- SiO2 (Cc, No. 9): r2SCAN meta-GGA theoretical bandgap energy 6.34 eV [lab value: SiO2 (phase not stated): band gap = 9.0 eV (indirect)]
- chalcopyrite NaPN2, +4.5% isotropic strain within the (001) plane: GLLB-SC theoretical bandgap energy 7.19 eV
- Cu2GaBSe4 (I-4, No. 82): HSE06 hybrid DFT theoretical bandgap energy 2.11 eV
- BrCl (P-1): r2SCAN+rVV10 theoretical bandgap energy 1.05 eV
- Rh2ZnH2 (I4/mmm): r2SCAN meta-GGA theoretical bandgap energy 0.00 eV
- delafossite CuAlO2 (R-3m): DFT (PBEsol) theoretical bandgap energy 1.93 eV
- Sr2GaNbO6 (I4/m, No. 87): HSE06 hybrid DFT theoretical bandgap energy 5.06 eV [lab value: band gap = 3.8 eV (powder, diffuse reflectance)]
- Na2IrTl (Fm-3m, No. 225): r2SCAN meta-GGA theoretical bandgap energy 0.00 eV
- Sm2MgSiO6 (R-3, No. 148): r2SCAN meta-GGA (remark: 4f levels left out) theoretical bandgap energy 5.28 eV
- NaHfF5 (C2/c, No. 15): r2SCAN meta-GGA theoretical bandgap energy 7.57 eV
- Sr2Ge (Pnma, No. 62): DFT-LDA theoretical bandgap energy 0.27 eV
- (NF3)(BrF5) (Cm, No. 8): HSE06 hybrid DFT theoretical bandgap energy 5.68 eV
- NaMgAlF6 (P-31c): HSE06 hybrid DFT theoretical bandgap energy 9.85 eV
- delafossite AgInO2, +4.5% (0001) biaxial strain, out-of-plane dimension fixed: r2SCAN meta-GGA theoretical bandgap energy 0.55 eV [lab value: unstrained AgInO2 (α, delafossite, R-3m): band gap = 1.92 eV]
- K5Hg2 (C2/c), no spin: DFT (PBE) theoretical bandgap energy 0.00 eV
- NiCu7 (C2/m, No. 12), +2.4% (001) biaxial strain, out-of-plane dimension fixed: DFT (PBE) theoretical bandgap energy 0.00 eV
- In (I4/mmm), +2.4% uniaxial strain along [100], other dimensions held: r2SCAN meta-GGA theoretical bandgap energy 0.00 eV [lab value: unstrained In (I4/mmm): band gap = 0 eV (a metal, no gap)]
- HfNb4N5 (I4/m): DFT (PBE) theoretical bandgap energy 0.00 eV
- K7LiS4 (P-43m): HSE06@PBE theoretical bandgap energy 3.34 eV
- MgTeO3 (R3c, No. 161): HSE06 hybrid DFT theoretical bandgap energy 2.59 eV
- NbZnB4 (Immm, No. 71): r2SCAN meta-GGA theoretical bandgap energy 0.00 eV
- Li4Ca3Si2N6 (C2/m, No. 12): evGW0 theoretical bandgap energy 4.55 eV
- MoTa2C3 (P-3m1, No. 164): DFT (PBEsol) theoretical bandgap energy 0.00 eV
- Mn5Si3-type Zr5Si3 (P63/mcm, No. 193): r2SCAN meta-GGA theoretical bandgap energy 0.00 eV [lab value: band gap = 0 eV (a metal, no gap)]
- UOBr4 (I4/m): HSE06 hybrid DFT theoretical bandgap energy 2.22 eV
- MoSSe, freestanding sheet: DFT (PBEsol) theoretical bandgap energy 1.71 eV
- RbAuSe3 (C2/c, No. 15): HSE06 hybrid DFT theoretical bandgap energy 0.81 eV
- GaHfTaO6 (P312): DD-r2SCANH with spin-orbit coupling theoretical bandgap energy 5.36 eV
- ZnTe (F-43m), +1% biaxial strain in the (001) plane: WC theoretical bandgap energy 1.11 eV [lab value: unstrained ZnTe (F-43m): band gap = 2.26 eV (bulk)]
- Rb2LiPS4 (C2/c, No. 15): DD-r2SCANH with spin-orbit coupling theoretical bandgap energy 5.40 eV
- Ca2Mn4As3P (C2/m): HSE06 hybrid DFT theoretical bandgap energy 0.87 eV
- HfSiS4 (I41/amd, No. 141): PBE0@PBE theoretical bandgap energy 3.42 eV